{"formula": "Mg2GeO4", "sg": "Fd-3m", "case": "+1.5% biaxial strain in the (001) plane", "xc": "r2SCAN meta-GGA", "remark": "doubtful", "reciprocal of the direction-averaged inverse hole effective mass [m₀]": 0.963}
{"formula": "breithauptite (NiSb)", "sg": "P63/mmc", "case": "(10-10) surface, 3.4 Å film", "xc": "r2SCAN meta-GGA", "N(E) within ~0.2 eV of EF [states/eV per atom]": 1.082}
{"formula": "KAg3O2", "sg": "Ibam", "xc": "r²SCAN with independent particles and HSE06's gap, where absorption reaches 1 per μm", "remark": "0.89 eV above the gap", "photon energy at which the absorption coefficient reaches 1 μm⁻¹ [eV]": 2.64}
{"formula": "rhombohedral Cd3Cl8Mg", "sg": "R-3m", "xc": "r2SCAN meta-GGA", "total magnetic moment per atom [Bohr magnetons per atom]": 0.0}
{"formula": "Cr2SeS2", "sg": "P-1", "xc": "r2SCAN meta-GGA", "total magnetic moment per atom [Bohr magnetons per atom]": 0.0}
{"formula": "orthorhombic As2Ga3P", "sg": "Imm2", "xc": "GGA-PBEsol", "a-axis length [Å]": 3.950, "unit cell dimension b [Å]": 11.85, "cell length c [Å]": 5.582, "mass density [g/cm^3]": 4.960, "average nearest-neighbor distance [Å]": 2.388, "minimum interatomic distance [Å]": 2.357}
{"formula": "TiRuAl", "sg": "I4mm", "xc": "MACE-MPA-0 (machine-learned potential)", "compression modulus [GPa]": 148}
{"formula": "orthorhombic AsDyTe", "sg": "Pnma", "xc": "r2SCAN meta-GGA", "mass density [g/cm^3]": 8.00, "formation energy with respect to competing phases [meV/atom]": -22}
{"formula": "monoclinic BiO4Sb", "sg": "P2_1/c", "case": "ε_biax = -1.5% in the (001) plane", "xc": "GGA-PBEsol", "theoretical VBM–CBM gap [eV]": 1.4}
{"formula": "CrNbS4", "sg": "Cm", "case": "sheet, 1 layer", "xc": "PBE+D3(BJ)", "cleavage energy [J/m²]": 0.6}
{"formula": "rhombohedral BrIO6Rb2", "sg": "R3m", "xc": "DFT-LDA", "V/N [Å³/atom]": 16}
{"formula": "K2Ag2Mg3Br10", "sg": "C2/m", "xc": "r²SCAN+rVV10", "mass density [g/cm^3]": 4.30, "formation energy with respect to competing phases [meV/atom]": 40, "cohesive energy of the solid [eV atom⁻¹]": 3.12}
{"formula": "ScRh(BO3)2", "sg": "R-3", "xc": "r²SCAN+rVV10", "mass density [g/cm^3]": 4.66, "formation energy with respect to competing phases [meV/atom]": 19, "cohesive energy of the solid [eV atom⁻¹]": 6.52}
{"formula": "CaSiO2(OH)2", "sg": "Fdd2", "xc": "r²SCAN+rVV10", "V/N [Å³/atom]": 10}
{"formula": "rhombohedral GeMgN2", "sg": "R-3m", "xc": "SevenNet-l3i5 (machine-learned potential)", "softest optical mode frequency at q = 0 (negative if unstable) [cm⁻¹]": 161.4}
{"formula": "orthorhombic Cl2InK", "sg": "Cmcm", "xc": "r²SCAN+rVV10", "electron effective mass for density of states calculations [m₀]": 1.39, "effective electron mass mn* in the direction of lowest mass [m₀]": 0.21, "energy of the next band above the CBM at the same k-point, relative to the CBM [eV]": 1.12, "density of states effective mass of holes mdh [m₀]": 0.92, "lowest hole effective mass in any crystal direction [m₀]": 0.20, "energy separation to the next band at the valence band maximum [eV]": 1.07}
{"formula": "tetragonal AlCaGaS4", "sg": "I-4", "xc": "r2SCAN meta-GGA", "total magnetic moment per atom [Bohr magnetons per atom]": 0.0}
{"formula": "cubic BiNPb3", "sg": "Pm-3m", "xc": "GGA-PBEsol", "mass density [g/cm^3]": 11.03, "average nearest-neighbor distance [Å]": 2.722, "a-axis length [Å]": 5.028, "average distance from the Pb site to its 2 nearest neighbors [Å]": 2.514}
{"formula": "cubic Ti", "sg": "Fm-3m", "case": "ε_biax = +0.8% in the (111) plane", "experiment": "unstrained Ti (P63/mmc): resistivity = 48 μΩ cm (single crystal, along c, 273 K); unstrained Ti (hcp (α), P63/mmc): resistivity = 46.9 μΩ cm (single crystal, in the basal plane, 300 K); unstrained Ti (hcp, P63/mmc): electron–phonon coupling constant = 0.38", "xc": "GGA-PBEsol", "phonon contribution to the basal-plane electrical resistivity at room temperature [μΩ·cm]": 36.88, "phonon-limited resistivity along the c axis at room temperature [μΩ·cm]": 37.45, "EPC constant λ": 1.177, "electron mean free path at room temperature [nm]": 1.609}
{"formula": "CsKH2F4", "sg": "I422", "xc": "DFT-LDA", "remark": "doubtful: it includes the strain energy of another functional's geometry", "ΔEf [eV atom⁻¹]": -2.5}
{"formula": "LaNi2AsN", "sg": "Cmcm", "xc": "r2SCAN meta-GGA", "total magnetic moment per atom [Bohr magnetons per atom]": 0.0}
{"formula": "Mg2Pd3Zn2Pb", "sg": "P63/mmc", "case": "no spin", "xc": "r2SCAN meta-GGA", "ΔEf [eV atom⁻¹]": -0.4}
{"formula": "trigonal As2CaCd2", "sg": "P-3m1", "case": "at the lattice parameters of CaZn2As2", "xc": "HSE06@PBE", "theoretical VBM–CBM gap [eV]": 1.3}
{"formula": "hexagonal AgGeLi", "sg": "P6_3/mmc", "xc": "MACE-MPA-0 (machine-learned potential)", "softest optical mode frequency at q = 0 (negative if unstable) [cm⁻¹]": 35.08}